Calculated properties

formula, space group, system, method, remark, magnetic moment per atom [μB/atom], lab value
Ni3TeO6, R3, -, AM05, -, 0.2, -
Ce2Zn6Ge3, "P-62m, hexagonal", -, r²SCAN, -, 0.0, "saturation moment per atom 0.1455 μB (2 K, magnetization at 6 T)"
NbCo3, -, "thin film exposing the (0001) face, thickness ~14 Å, Cu replacing the outermost Co atoms", r²SCAN, -, 0.2, -
LiAg2F6, "Pc, monoclinic", -, HSEsol, the magnetic order is undecided, 0.0, -
Na3TaSeS3, R3c, -, r²SCAN+rVV10, -, 0.0, -
ZrTiOs2, "Fm-3m, cubic", -, r²SCAN, -, 0.0, -
Mn2SiO5, "I41/a, tetragonal", -, r²SCAN, -, 0.0, -
ThFe2SiC, "Cmcm, orthorhombic", -, r²SCAN, -, 0.0, -